RhIrO4 (Cmmm), (100) surface, 6.4 Å film by DFT (r2SCAN) => calculated band gap 0.00 eV
trigonal Ba₃Sb₂ (P3̄m1, trigonal) by hybrid DFT (HSE06) => calculated band gap 0.70 eV
orthorhombic Nd₃GaO₆ (Cmc2₁, orthorhombic) by hybrid DFT (HSE06) (remark: 4f levels left out) => calculated band gap 5.29 eV
LiF (Fm-3m) by DFT (LDA) => calculated band gap 9.64 eV [expt.: band gap = 14.2 eV (single crystal, direct)]
cubic BeTe (F4̄3m, cubic) by DD-RSH-CAM with spin-orbit coupling => calculated band gap 2.61 eV [expt.: band gap = 2.8 eV (zinc blende, 300 K, indirect, optical reflection)]
Ge₃S₂Se₄, 2D form by hybrid DFT (HSE06) => calculated band gap 0.51 eV
rhombohedral Na₂Mn₂GaO₄F (R3̄m, rhombohedral) by r2SCAN+U => calculated band gap 0.96 eV
monoclinic CuScTe₂ (C2/m, monoclinic) by HSE06+D3 => calculated band gap 0.56 eV
MgZnO2 (P4/mmm) by GLLB-SC => calculated band gap 3.28 eV [expt.: Mg0.5Zn0.5O (alloy): band gap = 4.5 eV (film)]
trigonal ScInGaN₃ (P3m1, trigonal), +2.25% biaxial strain in the (0001) plane, other dimensions held by DFT (PBEsol) => calculated band gap 1.35 eV
trigonal TiNi₃Al₂ (P3̄m1, trigonal) by DFT (r2SCAN) => calculated band gap 0.00 eV
trigonal CdSb₂O₆ (P3̄1m, trigonal) by hybrid DFT (HSE06) => calculated band gap 3.53 eV [expt.: band gap = 3.48 eV (powder, diffuse reflectance)]
orthorhombic Ca₂Si by DD-r2SCANH => calculated band gap 0.81 eV [expt.: band gap = 0.9 eV (298 K)]
hexagonal YNb₆Sn₆ (P6/mmm, hexagonal) by DFT (r2SCAN) => calculated band gap 0.00 eV
rock-salt ZrC (Fm3̄m, cubic), at 12 GPa by SCAN => calculated band gap 0.00 eV
rhombohedral B₂CN₂ (R3m, rhombohedral) by hybrid DFT (HSE06) => calculated band gap 3.63 eV
cubic NaLi₂Sb (Fm3̄m, cubic), at 2.5 GPa by r2SCAN0 => calculated band gap 2.33 eV
Cs2AgBiF6 (Fm-3m) by DD-r2SCANH with spin-orbit coupling => calculated band gap 5.58 eV
monoclinic SrThNb₂O₈ (C2, monoclinic) by hybrid DFT (HSE06) => calculated band gap 5.36 eV
rhombohedral perovskite KNbO₃ by DFT (PBE) => calculated band gap 2.60 eV
orthorhombic BaCaZnP₂ (Cmc2₁, orthorhombic) by DFT (r2SCAN) => calculated band gap 0.90 eV
cubic LaAlO₃, +2.4% biaxial strain in the (111) plane, other dimensions held by GW (G₀W₀@PBE) => calculated band gap 4.62 eV [expt.: unstrained LaAlO3 (rhombohedral perovskite, R-3c): band gap = 5.5 eV (single crystal, 300 K, VUV optical absorption)]
δ-TiH2 (Fm-3m), -4.5% biaxial strain in the (001) plane by DFT (PBEsol) => calculated band gap 0.00 eV [expt.: unstrained TiH2 (Fm-3m): band gap = 0 eV (metallic, no gap)]
tetragonal Sr₂ZnN₂ (I4/mmm, tetragonal), on the lattice of Ca2ZnN2 by PBE0@PBE => calculated band gap 2.27 eV